Simulation summary

tetragonal Y-Ir-Ga compound YIr2Ga2 (space group P4/nmm) by r²SCAN => formation energy -0.81 eV per atom
Zn3NiS5 (space group Cmc21) by r2SCAN+rVV10 => formation energy -0.71 eV per atom
orthorhombic Al5As3Se3 (space group Pmm2) by r2SCANh => formation energy -0.83 eV per atom
tetragonal sodium copper carbide (NaCuC2) (space group P4/mmm) by r²SCAN => formation energy 0.28 eV per atom
Ir3PtCoNi (space group Pm), 1 + 1 superlattice by HSE (remark: doubtful: it includes the strain energy of another functional's geometry) => formation energy -0.02 eV per atom
CaNiF6 (space group R-3) by SCAN+rVV10 => formation energy -2.73 eV per atom
CaMgB4 (space group Cmmm) by r²SCAN => formation energy -0.20 eV per atom
Sm2FeN3 (space group Immm) by r²SCAN => formation energy -1.30 eV per atom
rhombohedral ditantalum carbide (space group R-3m) by r2SCAN+D4 => formation energy -0.53 eV per atom; vs lab value: Ta2C (P-3m1): formation enthalpy = -202.92 kJ/mol (298 K)
rocksalt titanium monocarbide (space group Fm-3m) by PET-MAD (a learned potential that was trained on r2SCAN), at its own relaxed structure and not DFT's => formation energy -1.00 eV per atom; vs lab value: formation enthalpy = -184 kJ/mol, or -0.9535 eV/atom
monoclinic Ti-Rh-Pt compound Ti6RhPt5 (space group C2/m) by r²SCAN => formation energy -0.95 eV per atom
In3GaTa4O16 (space group C2) by r²SCAN => formation energy -2.66 eV per atom
trigonal caesium hexafluorohafnate (space group P-3m1) by vdW-DF2 => formation energy -3.74 eV per atom
tetragonal Ru-Ni-Ga compound RuNi2Ga3 (space group P4/mmm) by HSE (remark: doubtful: it includes the strain energy of another functional's geometry) => formation energy -0.48 eV per atom
rhombohedral yttrium indium carbide (Y2InC) (space group R-3m) by AM05 (remark: doubtful: it includes the strain energy of another functional's geometry) => formation energy -0.41 eV per atom
rhombohedral potassium protactinium uranium selenide (K4PaU3Se8) (space group R-3m) by r2SCAN+rVV10 => formation energy -1.61 eV per atom